## amorphous Ga29Te59S12
r2SCAN+rVV10 results
remark: a learned potential made the glass
mass density: 5.111 g/cm³
Young's modulus: 24.224 GPa
⟨CN⟩: 2.930
average distance between bonded atoms: 2.618 Å
ΔEf: -0.263 eV per atom

## C26H36N2O4 (P-1)
r2SCAN+rVV10 results
elastic constant C24: -11.2 GPa
elastic constant C25: 3.7 GPa
elastic constant C26: -4.0 GPa
elastic constant C34: 1.2 GPa
elastic constant C35: 0.4 GPa
elastic constant C36: 0.6 GPa

## Mg4TaVAs6 (Cm)
DFT-LDA results
remark: doubtful: the gap is so narrow that the bands may be inverted
direction-averaged hole mass mh (harmonic mean): 0.510 m0

## Na8As2Te (Immm)
r2SCAN+rVV10 results
Na–Na nearest-neighbor distance: 2.94 Å
nearest-neighbour bond length d(Na–As): 2.97 Å
nearest-neighbour bond length d(Na–Te): 3.15 Å

## Ca4Ge4O11 (P1)
the Bethe-Salpeter equation (on r2SCAN's bands) results
S1 exciton binding energy (BSE): 0.443 eV
ΔEST: 205.6 meV
polarization-maximized oscillator strength of the lowest bright excitonic transition: 3.9 per nm³
total oscillator strength of the first bright excitonic transition: 1.29 per nm³
offset above S1 of the lowest singlet exciton that is not optically dark: 0.000 meV
energy offset ΔE of the lowest optically bright exciton from the lowest singlet state: 0.000 meV

## Y(0001)/MoN(10−11) interface
r2SCAN+rVV10 results
remark: this method failed its lab check
work of separation: 3.62 J/m²
W_adh (upper limit 2 × metal surface energy): 2.42 J/m²
contact angle: 0 degrees

## CdTe2Zn (I-42d), samarium on the cadmium site
r2SCAN+rVV10 with HSE06 band edges results
remark: 4f levels left out
trap level Et − Ev (1+/0): 1.86 eV
trap depth Ec − Et (1+/0): 0.01 eV

## Ca2LaS4Sr (P2/m)
r2SCAN meta-GGA results
mean Sr Bader volume: 18.3 Å³
mean Ca Bader volume: 13.6 Å³
mean La Bader volume: 22.5 Å³
mean S Bader volume: 32.4 Å³

## chromium dinitride (CrN2) (P6_3/mmc), (0001) surface plane, terminated by N over Cr, from the bulk band edges
HSE06 hybrid DFT results
surface IP: 7.17 eV

## amorphous Si62Y26B12 oxide
r2SCAN+rVV10 results
remark: a learned potential made the glass
mass density: 3.046 g/cm³
Young's modulus: 60.790 GPa
mean coordination of the cations: 4.470
average distance between bonded atoms: 1.856 Å
ΔEf: -3.129 eV per atom

## BaMgO8S2 (R-3), +1.2% isotropic strain within the (10-10) plane
HSE06+BSE results
binding energy of the lowest zero-momentum exciton: 1.145 eV
spectral position of the lowest-energy bright exciton: 6.960 eV
refractive index n at 589 nm with electron-hole interaction: 1.705

## O3SZn4 (I-42m), external pressure of 12 GPa
HSE06 hybrid DFT results
theoretical energy gap: 2.53 eV

## BaMgO6Sn2 (R3)
HSE06 hybrid DFT results
electron effective mass m*: 0.31 m0

## C13H5ClO9Ru3 (P-1)
r2SCAN+rVV10 results
electron occupation of the 2p subshell per oxygen atom: 4.4
centre of gravity of the occupied O 2p states with respect to the top of the valence band: -6.46 eV
electron occupation of the 3p subshell per chlorine atom: 5.4
centre of gravity of the occupied Cl 3p states with respect to the top of the valence band: -2.84 eV

## RhCu11 (C2/m)
PBEsol+SOC results
DOS near EF (about ±0.4 eV): 0.394 states/eV per atom

## GdPt2Si2 (P4/nmm)
r2SCAN meta-GGA results
volume per atom: 17.3 Å^3/atom
experimental value: volume 17.17 Å³/atom (diffraction)